| compound | space group | system | theory | remark | result | experiment |
|---|---|---|---|---|---|---|
| skippenite (Bi2Se2Te) | - | external pressure of 3 GPa | r2SCAN+D3(BJ) | - | theoretical bandgap energy 0.82 eV | Bi2Se2Te (alloy, R-3m) at ambient pressure: band gap 0.25 eV (ARPES at 10-80 K) |
| Sc2HfSe4 (scandium hafnium selenide) | Cmmm | - | r²SCAN | - | unsigned quadrupole coupling constant (QCC) of Hf 385 MHz; highest Hf NQR frequency 82.4 MHz | - |
| SrPa2Se6 | P-31m | - | r2SCAN+rVV10 | - | principal EFG component Vzz at the Sr site 1.01 ×10²¹ V/m²; electric field gradient asymmetry η at the strontium nucleus 0.00; unsigned quadrupole coupling constant (QCC) of Sr 7.44 MHz; highest Sr NQR frequency 1.24 MHz; principal EFG component Vzz at the Pa site 3.97 ×10²¹ V/m²; electric field gradient asymmetry η at the protactinium nucleus 0.00 | - |
| SrCuScSe3 | P21/m | Li on Sr's site | r2SCAN with HSE06 band edges | - | acceptor ionization energy (0/1-) 0.04 eV; E_CBM - E(0/1-) 1.26 eV | - |
| fergusonite terbium orthoniobate | - | at a temperature of 300 K | r²SCAN | - | cubic anharmonic force as a percentage of the harmonic force at classical thermal displacements 14; percentage contribution of four-phonon processes to the scattering of heat-carrying phonons 7; Wigner coherence term as a percentage of total κL 8 | - |
| RhBiSe (rhodium bismuth selenide) | P213 | - | PBEsol | doubtful: the gap is so narrow that the bands may be inverted | direction-averaged hole mass mh (harmonic mean) 0.313 mₑ | - |
| VCoIr | P63/mmc | - | r²SCAN | - | Bader partial charge averaged over V sites 1.24 e; Bader partial charge averaged over Co sites -0.16 e; Bader partial charge averaged over Ir sites -1.08 e | - |
| Hf6ScInN2 (hafnium scandium indium nitride) | Amm2 | - | PBEsol | - | DOS near EF (about ±0.4 eV) 0.625 states/eV per atom; ω_max(Γ) of the simulation cell 586.7 cm^-1; Hf3InN–Hf3ScN mixing energy (Cmcm endmembers as reference) 26.32 meV atom⁻¹ | - |
| Na2Sb2HTe2O12F | Imm2 | - | HSEsol | - | total magnetic moment per atom 0.00 μ_B/atom | - |
| Nb6VRh intermetallic | Pm-3 | - | r²SCAN | - | unscreened intraband plasma energy 3.93 eV; lowest plasmon excitation energy 10.40 eV; plasmonic figure of merit −ε′/ε″ at 633 nm 0.25; solar absorptance αs (opaque) 32 %; visible light transmittance of a 10 nm film 12 %; average interband contribution to Im(ε) in the 800–2500 nm range 68 | - |
| hexagonal Ti2AlC (0001) contact to orthorhombic Ag2BaSnSe4 (010) | - | - | r2SCAN+rVV10 with HSE06 band edges | this method failed a lab check: a barrier's change between two metals on one substrate | Schottky barrier to the conduction band 0.746 eV; Schottky barrier to the valence band 0.126 eV | - |
| ordered In1.5Ga0.5O3 | Ia-3 | In vacancy | r2SCAN with HSE06 band edges | - | E(3+/2+) - E_VBM 0.13 eV; E_CBM - E(3+/2+) 2.62 eV; E(2+/1+) - E_VBM 0.95 eV; E_CBM - E(2+/1+) 1.80 eV; E(1+/0) - E_VBM 1.34 eV; donor ionization energy (1+/0) 1.41 eV | - |
| Ba5In9 intermetallic | Cmcm | - | r²SCAN | - | volume 33.8 A^3/atom | - |
| hexagonal PuGa3 | - | - | r²SCAN | - | Bader partial charge averaged over Pu sites 1.17 e; Bader partial charge averaged over Ga sites -0.39 e | - |
| Cu3Sn intermetallic | P63/mmc | - | PBEsol | - | power reflection coefficient at 589 nm 65.65 %; real part of the complex refractive index at 193 nm 1.214; optical constant k at λ = 193 nm 2.140 | - |
| TiZnAl2 | P4/mmm | - | r²SCAN | metallic, and in good metals electrons carry most of the heat | electronic heat conductivity λe at 300 K by the Wiedemann–Franz–Lorenz law 110 W/m·K; ratio of bulk modulus to shear modulus 1.30; longitudinal sound velocity 7.16 km/s; transverse wave speed cT 4.41 km/s; average sound velocity 4.87 km/s; Debye temperature TD 587 K; glass limit of κ_lat 1.5 W/m·K | - |